Simulation summary

Formula & Space group & Case & Method & Remark & Result & experimental value \\
\hline
Ba3Ag4Sn8 & C2/m & - & r²SCAN & - & electrons per atom (filled shells, Sn 5p) 3.0; band centre from the Fermi level (filled shells, Sn 5p) -2.78 eV & - \\
TiMo2C2 & C2/c & - & r²SCAN & - & electrons per atom (filled shells, Ti 3d) 2.8; band centre from the Fermi level (filled shells, Ti 3d) -2.93 eV; electrons per atom (filled shells, Mo 4d) 5.0; band centre from the Fermi level (filled shells, Mo 4d) -3.47 eV; electrons per atom (filled shells, C 2p) 3.2; band centre from the Fermi level (filled shells, C 2p) -4.79 eV & - \\
Mg7Al13 & P-3m1 & - & r²SCAN & - & calculated band gap 0.00 eV & - \\
Ca2SnO4 & Pbam & interstitial Ca & r²SCAN with HSE06 band edges & further charges may be stable & transition level above valence band (+2/0) 3.43 eV; transition level below conduction band (+2/0) 1.06 eV & - \\
VCu2 & P6/mmm & - & r²SCAN & - & reflectance (450 nm) 65 %; reflectance (550 nm) 59 %; reflectance (633 nm) 62 %; reflectance (650 nm) 63 % & - \\
amorphous 48.7Al2O3-19.3B2O3-31.9SiO2 (mol%) & - & - & r²SCAN+rVV10 & a learned potential made the glass; this method failed its lab check; its conductivities tend to be low & Allen-Feldman thermal conductivity at 300 K 1.03 W/(m K); thermal diffusivity at 300 K 0.488 mm²/s & - \\
Ti2Pt2NiCuAl2 & P-4m2 & - & HSE & - & lowest optical phonon at the zone centre (negative if imaginary) 30.32 cm⁻¹ & - \\
YMnTeO6 & C2/c & - & r²SCAN+U & - & calculated least direct gap 1.65 eV & - \\
Ti9C2O4 & P-3c1 & - & r²SCAN & - & interband ε2 (0.5 eV) 54; interband ε2 (0.75 eV) 36; interband ε2 (1 eV) 33; interband ε2 (1.25 eV) 31; interband ε2 (1.5 eV) 25; interband ε2 (2 eV) 18 & - \\
La3MgIr2 & Ibam & La 3d photoelectron line, reference: fcc lanthanum, in space group 225 & r²SCAN & - & initial state part of the shift -0.52 eV & - \\
HfTiPd4Zn2 & P4/mmm & - & r²SCAN & - & electrons per atom (filled shells, Zn 3d) 10; band centre from the Fermi level (filled shells, Zn 3d) -7.35 eV & - \\
Ba2RhN & I-42d & - & r²SCAN+rVV10 & - & hydrostatic bulk modulus 39.0 GPa & - \\
AgZnGaS3 & Cm & - & optB88-vdW & - & lowest optical phonon at the zone centre (negative if imaginary) 42.11 cm⁻¹ & - \\
CaIr3Si2 & Imma & - & r²SCAN & - & elastic constant (C44) 115 GPa; elastic constant (C55) 88.1 GPa; elastic constant (C66) 90.7 GPa & - \\
CuFeO3 & R-3 & - & r²SCAN+U & - & effective density of valence states at 300 K 2.5e+20 per cm³; distance to the next valence band of its spin 0.00 eV; distance to the valence top of the other spin 0.29 eV & - \\
arsenopyrite-type RhP2 & - & phosphorus-site nitrogen, 4e site at (0.17, 0.12, 0.81), most favorable growth conditions for the defect & r²SCAN with HSE06 band edges & - & formation energy with Fermi level at valence band top (charge 0) 2.69 eV; formation energy with Fermi level at valence band top (charge -1) 3.59 eV; formation energy with Fermi level at valence band top (charge -2) 4.57 eV & - \\
Pt5ZnAs & P4/mmm & - & r²SCAN & - & root mean square Fermi speed 0.50 ×10⁶ m/s; coupling weighted logarithmic mean phonon energy 8.5 meV; coupling weighted root mean square phonon energy 12 meV; lambda times mean square phonon energy 55 meV²; phonon energy below which half of lambda lies 9.4 meV; highest phonon energy 31 meV & - \\
K2AuGa & R3m & - & G₀W₀@r²SCAN & - & lifetime of electrons at 2 eV by G0W0 2.3 fs; inelastic mean free path of electrons at 2 eV by G0W0 1.4 nm; inelastic mean free path of electrons at 5 eV by G0W0 0.3 nm; lifetime of holes at 2 eV by G0W0 2.4 fs; inelastic mean free path of holes at 2 eV by G0W0 2.2 nm & - \\
Sc5Ge3 (11-22) surface & P63/mcm & - & r²SCAN & - & work function 3.52 eV & - \\
Fe2SnGe & P6mm & - & r²SCAN & the magnetic order is undecided & net magnetic moment 0.00 μB per atom & - \\
CoSi on Si(110), with segregated Sn & - & - & r²SCAN with HSE06 band edges & this method failed its lab check & electron barrier 0.58 eV; hole barrier 0.54 eV & - \\
Y2NiSb & Amm2 & - & r²SCAN & - & states at the Fermi level per eV per atom of its element (Y 4d) 0.68; states at the Fermi level per eV per atom of its element (Ni 3d) 0.36; states at the Fermi level per eV per atom of its element (Sb 5s) 0.006; states at the Fermi level per eV per atom of its element (Sb 5p) 0.088 & - \\
CdSnGeZnSe4 & Pm & - & r²SCAN & - & density 5.332 g/cm³; mean distance to the nearest neighbour 2.538 Å; lattice constant a 5.625 Å; lattice constant b 4.065 Å; lattice constant c 9.653 Å; β of the conventional cell 104.8 ° & - \\
Y3Mg3PdPtCu & P-6 & - & r²SCAN & - & field gradient Vzz (Y) 4.18 ×10²¹ V/m²; field gradient's asymmetry (Y) 0.47; field gradient Vzz (Mg) -0.39 ×10²¹ V/m²; field gradient's asymmetry (Mg) 0.12; quadrupole coupling size (Mg) 1.87 MHz; highest NQR line (Mg) 0.559 MHz & - \\
Al2GeO4F2 & Pnma & missing fluorine atom, at the allowed chemical potentials that minimize its formation energy & r²SCAN with HSE06 band edges & further charges may be stable & formation energy with Fermi level at valence band top (charge +1) -2.32 eV; formation energy with Fermi level at valence band top (charge 0) 3.07 eV; formation energy with Fermi level at valence band top (charge -1) 8.87 eV & - \\
AlB2-type ZrB2 & P6/mmm & - & GGA-PBEsol & doubtful: two programs disagree under PBEsol & resistivity from phonons at 300 K (in the basal plane) 4.492 μΩ cm; resistivity from phonons at 300 K (along c) 5.621 μΩ cm; electron-phonon coupling constant λ 0.114 & resistivity = 10 μΩ cm (AlB2-type hexagonal, ceramic, 300 K, four-probe ac resistivity) \\
Y6AgAu5 & Cmmm & - & r²SCAN & - & states at the Fermi level 0.56 per eV per atom & - \\
BaScSb & I4/mmm & - & r²SCAN+rVV10 & - & absorption of a small sphere in water (400 to 700 nm) 13 μm²/μm³; absorption of a small sphere in water (700 to 1350 nm) 7.5 μm²/μm³ & - \\
Ca2Cr2O7 & C2/m & - & r²SCAN+U & - & Curie Weiss temperature 307 K & - \\
Y2Pt4ZnSn3 & P-4m2 & - & r²SCAN & - & calculated band gap 0.00 eV & - \\
LiCmCu2P2 & P-3m1 & - & HSE & - & calculated gap of one spin 0.41 eV & - \\
C10H28Co2N2O18 & P-1 & - & r²SCAN+U+rVV10 & - & shear modulus 15.0 GPa; Young's modulus 38.3 GPa; Poisson ratio 0.28; density 2.04 g/cm³; hydrostatic bulk modulus 25.8 GPa; universal anisotropy index 1.4 & - \\